Calculated properties

PBEsol gives CaF2-type NiSi$_{2}$ (under 6 GPa) a lattice parameter a of 5.327 Å, a volumetric mass density of 5.048 g/cc, an average nearest-neighbor distance of 2.307 Å, a smallest first-neighbour distance of nickel of 2.307 Å, a longest Ni bond length in the first coordination shell of 2.307 Å and a dilatation ΔV/V of -3.421 %. Experimentally, NiSi2 (Fm-3m) at ambient pressure has a density of 4.8 g/cm³ (300 K). Experimentally, NiSi2 (fluorite, Fm-3m) at ambient pressure has a = 5.395 Å.
PBE gives ScTaO4 in Cmc21 (-0.8% biaxial strain in the (100) plane) a lattice parameter a of 3.770 Å, a lattice parameter b of 15.76 Å, a cell parameter along the c axis of 5.216 Å, a volumetric mass density of 6.211 g/cc, an average nearest-neighbor distance of 1.966 Å and a smallest first-neighbour distance of oxygen of 1.849 Å.
PBEsol predicts that CrB-type CaSi (under 4 GPa) has a lattice parameter a of 4.367 Å, a lattice parameter b of 10.43 Å, a cell parameter along the c axis of 3.798 Å, a volumetric mass density of 2.617 g/cc, an average nearest-neighbor distance of 2.691 Å and a smallest first-neighbour distance of calcium of 2.986 Å. In experiments on CaSi (Cmcm), a = 4.59, b = 10.795, c = 3.91 Å (diffraction, on the paper's own axes). In experiments on CaSi (orthorhombic, Cmcm) at ambient pressure, the density is 2.39 g/cm³ (298 K).
PBEsol gives Bi$_{2}$RuFeO$_{6}$ in R3 (under biaxial strain of +2% in the (0001) plane) a lattice parameter a of 5.730 Å, a cell parameter along the c axis of 12.85 Å, a volumetric mass density of 9.147 g/cc, an average nearest-neighbor distance of 2.089 Å, a smallest first-neighbour distance of ruthenium of 2.033 Å and a longest Ru bond length in the first coordination shell of 2.035 Å.
PBEsol predicts that CoMnP in P$\bar{6}$2m has a lattice parameter a of 5.769 Å, a cell parameter along the c axis of 3.388 Å, a volumetric mass density of 7.390 g/cc, an average nearest-neighbor distance of 2.245 Å, a smallest first-neighbour distance of cobalt of 2.183 Å and a longest Co bond length in the first coordination shell of 2.245 Å.
PBE gives a silicon atom occupying a gallium lattice site (SiGa) (site 3 of 3) in ordered In$_{0.25}$Ga$_{0.75}$N in P3m1 (1/12 substitution) a lattice parameter a of 3.290 Å, a cell parameter along the c axis of 10.85 Å, a mean dopant–neighbour distance over the 4 closest atoms of 1.825 Å and a change in cell volume per atom of -0.482 %.
PBEsol gives wurtzite MgSe in P6$_{3}$mc (under biaxial strain of +1% in the (0001) plane) a lattice parameter a of 4.262 Å, a cell parameter along the c axis of 6.709 Å, a volumetric mass density of 3.250 g/cc, an average nearest-neighbor distance of 2.579 Å, a smallest first-neighbour distance of selenium of 2.579 Å and a longest Se bond length in the first coordination shell of 2.580 Å. Experimentally, unstrained MgSe (hexagonal, P63mc) has a = 4.145, c = 6.723 Å. Experimentally, unstrained MgSe (rock salt, Fm-3m) has a density of 4.21 g/cm³.
PBE gives Cd$_{2}$ZnSe$_{3}$ in I$\bar{4}$m2 a lattice parameter a of 4.259 Å, a cell parameter along the c axis of 18.28 Å, a volumetric mass density of 5.281 g/cc, an average nearest-neighbor distance of 2.593 Å, a smallest first-neighbour distance of cadmium of 2.670 Å and a longest Cd bond length in the first coordination shell of 2.675 Å.
PBEsol gives 2H-GeC (under 1.5 GPa) a lattice parameter a of 3.220 Å, a cell parameter along the c axis of 5.298 Å, a volumetric mass density of 5.909 g/cc, an average nearest-neighbor distance of 1.974 Å, a smallest first-neighbour distance of carbon of 1.974 Å and a longest C bond length in the first coordination shell of 1.985 Å.
PBEsol gives B1 HfC (under 4 GPa) a lattice parameter a of 4.583 Å, a volumetric mass density of 13.14 g/cc, an average nearest-neighbor distance of 2.291 Å, a smallest first-neighbour distance of hafnium of 2.291 Å, a longest Hf bond length in the first coordination shell of 2.291 Å and a dilatation ΔV/V of -1.549 %. In experiments on HfC (Fm-3m) at ambient pressure, a = 4.638 Å and the density is 12.6 g/cm³ (theoretical density).
PBEsol gives zinc-blende InP in F-43m a lattice parameter a of 5.879 Å, a volumetric mass density of 4.766 g/cc, an average nearest-neighbor distance of 2.546 Å, a smallest first-neighbour distance of indium of 2.546 Å and a longest In bond length in the first coordination shell of 2.546 Å. In experiments on it, a = 5.86 Å (cubic) and the density is 4.79 g/cm³ (theoretical density).
r²SCAN+D3(BJ) predicts that CdCl2-type CdBr$_{2}$ in R$\bar{3}$m has a lattice parameter a of 3.992 Å, a cell parameter along the c axis of 18.87 Å, a volumetric mass density of 5.208 g/cc and an average nearest-neighbor distance of 2.787 Å. When it is measured, a = 3.95 Å and the density is 5192 kg/m³ (298 K).
PBEsol gives cubic ReO$_{3}$ (under biaxial strain of -2% in the (111) plane) a lattice parameter a of 3.728 Å, a volumetric mass density of 7.516 g/cc, an average nearest-neighbor distance of 1.864 Å, a smallest first-neighbour distance of rhenium of 1.864 Å, a longest Re bond length in the first coordination shell of 1.864 Å and a strain perpendicular to the (111) plane of 2.425 %. When unstrained ReO3 (Pm-3m) is measured, the density is 7.43 g/cm³. When unstrained ReO3 (simple cubic, Pm-3m) is measured, a = 3.734 Å.
PBEsol predicts that Li$_{2}$CuSb in F$\bar{4}$3m (+1% axial strain in the [111] direction) has a lattice parameter a of 6.271 Å, a volumetric mass density of 5.366 g/cc, an average nearest-neighbor distance of 2.708 Å, a smallest first-neighbour distance of copper of 2.707 Å, a longest Cu bond length in the first coordination shell of 2.739 Å and an average Poisson strain of -0.096 %.
PBEsol predicts that alpha-rhombohedral B (under biaxial strain of -2% in the (0001) plane) has a lattice parameter a of 4.775 Å, a cell parameter along the c axis of 12.53 Å, a volumetric mass density of 2.611 g/cc, an average nearest-neighbor distance of 1.706 Å, a smallest first-neighbour distance of boron of 1.660 Å and a longest B bond length in the first coordination shell of 1.929 Å. Experimentally, unstrained B (α, R-3m) has a density of 2.46 g/cm³ (298 K). Experimentally, unstrained B (α-rhombohedral, R-3m) has a = 4.91, c = 12.57 Å.
PBEsol gives BeZnS2 in P3m1 (-1.5% biaxial strain in the (0001) plane) a lattice parameter a of 3.540 Å, a cell parameter along the c axis of 5.998 Å, a volumetric mass density of 3.534 g/cc, an average nearest-neighbor distance of 2.144 Å, a smallest first-neighbour distance of zinc of 2.258 Å and a longest Zn bond length in the first coordination shell of 2.294 Å.
PBEsol predicts that B2 RuAl in Pm-3m (-1.5% biaxial strain in the (111) plane) has a lattice parameter a of 2.956 Å, a volumetric mass density of 8.232 g/cc, an average nearest-neighbor distance of 2.546 Å, a smallest first-neighbour distance of aluminum of 2.546 Å, a longest Al bond length in the first coordination shell of 2.604 Å and a strain perpendicular to the (111) plane of 1.044 %. As measured, unstrained RuAl (Pm-3m) has a = 2.992 Å (quoted from Fleischer et al.). As measured, unstrained RuAl (B2, Pm-3m) has a density of 7.95 g/cm³.
r2SCAN gives Si2GeSn in P-4m2 (-0.5% biaxial strain in the (001) plane) a lattice parameter a of 4.061 Å, a cell parameter along the c axis of 5.822 Å, a volumetric mass density of 4.280 g/cc, an average nearest-neighbor distance of 2.468 Å, a smallest first-neighbour distance of silicon of 2.437 Å and a longest Si bond length in the first coordination shell of 2.563 Å.
PBE gives Si$_{3}$Ge$_{2}$Sn in Imm2 a lattice parameter a of 4.065 Å, a lattice parameter b of 4.070 Å, a cell parameter along the c axis of 17.31 Å, a volumetric mass density of 4.039 g/cc, an average nearest-neighbor distance of 2.462 Å and a shortest distance between non-H atoms of 2.414 Å.
r2SCAN predicts that LaAuGe in P63mc (-0.75% biaxial strain in the (0001) plane) has a lattice parameter a of 4.457 Å, a cell parameter along the c axis of 8.307 Å, a volumetric mass density of 9.495 g/cc, an average nearest-neighbor distance of 2.793 Å, a smallest first-neighbour distance of gold of 2.585 Å and a longest Au bond length in the first coordination shell of 2.585 Å. As measured, unstrained LaAuGe (P63mc) has a = 4.462, c = 8.161 Å (diffraction).
PBEsol predicts that Sc$_{2}$AlN$_{3}$ in I4/mmm (+3% axial strain in the [001] direction) has a lattice parameter a of 3.073 Å, a cell parameter along the c axis of 13.35 Å, a volumetric mass density of 4.186 g/cc, an average nearest-neighbor distance of 2.149 Å, a smallest first-neighbour distance of scandium of 2.163 Å and a longest Sc bond length in the first coordination shell of 2.377 Å.
PBEsol predicts that zinc-blende BP (-1.2% axial strain in the [111] direction) has a lattice parameter a of 4.506 Å, a volumetric mass density of 3.034 g/cc, an average nearest-neighbor distance of 1.941 Å, a smallest first-neighbour distance of boron of 1.941 Å, a longest B bond length in the first coordination shell of 1.955 Å and an average Poisson strain of 0.120 %. Experimentally, unstrained BP (sphalerite, F-43m) has a density of 2.97 g/cm³ (theoretical (X-ray) density). Experimentally, unstrained BP (zincblende, F-43m) has a = 4.538 Å (298 K).
PBE gives CuAl$_{6}$ in C2/m a lattice parameter a of 8.947 Å, a lattice parameter b of 4.000 Å, a cell parameter along the c axis of 6.211 Å, a volumetric mass density of 3.397 g/cc, an average nearest-neighbor distance of 2.757 Å and a lattice parameter β (conventional cell) of 97.44 deg.
r²SCAN+D3(BJ) gives ordered Ge$_{0.5}$Si$_{0.5}$C in P$\bar{6}$m2 a lattice parameter a of 3.147 Å and a cell parameter along the c axis of 7.001 Å.